Simulation summary

We ran HSE on BaSrBiSbO6 [No. 146] and found that its calculated band gap is 3.10 eV.
We ran r2SCAN+rVV10 on Ni5AsSe2 [No. 139] and found that its ε1 at 633 nm is -9.2 and its imaginary part of the dielectric constant at a wavelength of 633 nm is 20.
We ran r²SCAN on Sc5Ru4Ge (scandium ruthenium germanide) [No. 123] and found that its optical absorption per unit volume of a small spherical particle in water between 400 and 700 nm is 14 μm²/μm³ and its optical absorption per unit volume of a small spherical particle in water between 700 and 1350 nm is 7.1 μm²/μm³.
When Cr2SnC (chromium tin carbide) [No. 160] is calculated with MACE-MPA-0 (machine-learned potential) (remark: without LO-TO splitting), the ω_max(Γ) is 384 cm⁻¹.
When vanadium trioxide [No. 15] is calculated with r2SCAN+U, the modulus of rigidity is 97.6 GPa, the Young's modulus E is 254 GPa, the Poisson's ratio (μ) is 0.30, the ρ is 4.91 g/cm^3, the hydrostatic bulk modulus is 215 GPa and the A^U is 0.17. Experiment gives V2O3 (R-3c) a bulk modulus of 197 GPa (powder, synchrotron X-ray diffraction in helium to 18.9 GPa). Experiment gives V2O3 (corundum, R-3c) a density of 4.87 g/cm³ (given as specific gravity). Experiment gives V2O3 (α-Al2O3 type (trigonal), R-3c) a shear modulus of 81.2 GPa (single crystal, 298 K, Hill average, ultrasonic pulse) and a Poisson's ratio of 0.294 (single crystal, 298 K, Hill average, ultrasonic pulse).
We ran r2SCAN+rVV10 on SrCa3Se4 (strontium calcium selenide) [No. 123] and found that its mean Bader charge on strontium atoms is 1.48 e, its mean Bader charge on calcium atoms is 1.51 e and its mean Bader charge on selenium atoms is -1.50 e.
When SrSn intermetallic [No. 63] is calculated with PBEsol + spin-orbit coupling, the highest phonon energy ħω_max is 19 meV.
When the (11-20) barium hexafluorostannate surface [No. 148] (atoms: as cut, against: Si) is calculated with band alignment (HSE06, as a correction to r2SCAN+rVV10), the HSE06 electron injection barrier from Si is 1.04 eV, the HSE06 hole injection barrier from silicon is 5.67 eV and the HSE06 limiting injection barrier from Si is 1.04 eV.
When Nb vacancy in NbSe2Cl2 [P-1] is calculated with r2SCAN+rVV10 with HSE06 band edges (remark: further charges may be stable), the PL FWHM (300 K, hole capture, initial charge -2) is 0.37 eV.
When ScLa2Y [I-4m2] is calculated with r2SCAN+SOC, the cell volume per atom is 32.9 A^3/atom.
We ran r²SCAN on apatite-type Pb5V3O12Cl and found that its r2SCAN Eg w/o SOC is 3.02 eV. Measurements on it find a band gap of 2.99 eV (powder, diffuse reflectance).
We ran HSE06+D3 on B2 caesium iodide and found that its calculated band gap is 5.06 eV. In experiments on it, the band gap is 6.2 eV.
When a two-dimensional (2D) nanosheet of silicon(IV) selenide [No. 115] (2 layers thick) is calculated with LDA (VWN), the harmonic average of the effective mass of holes over crystal directions is 0.504 m0.
We ran PET-OMat-S+D3(BJ) (machine-learned potential) on NaNbO3 [Pm-3m] (at 8 GPa) and found that its cell volume per atom is 12.2 A^3/atom. In experiments on NaNbO3 (Pm-3m) at ambient pressure, the volume is 12.24 Å³/atom (diffraction).
We ran r²SCAN on FePt2Cu intermetallic [No. 47] and found that its R(450 nm) is 64 %, its R(550 nm) is 62 %, its R(633 nm) is 61 % and its R(650 nm) is 62 %.
We ran HSE06 + spin-orbit coupling on holes in La2YInO6 [P21/c] and found that its thermoelectric power (TEP) at 900 K with doping of 1e+18 per cubic centimetre is 821 uV/K, its thermoelectric power (TEP) at 900 K with doping of 1e+19 per cubic centimetre is 622 uV/K, its thermoelectric power (TEP) at 900 K with doping of 1e+20 per cubic centimetre is 425 uV/K and its thermoelectric power (TEP) at 900 K with doping of 1e+21 per cubic centimetre is 232 uV/K.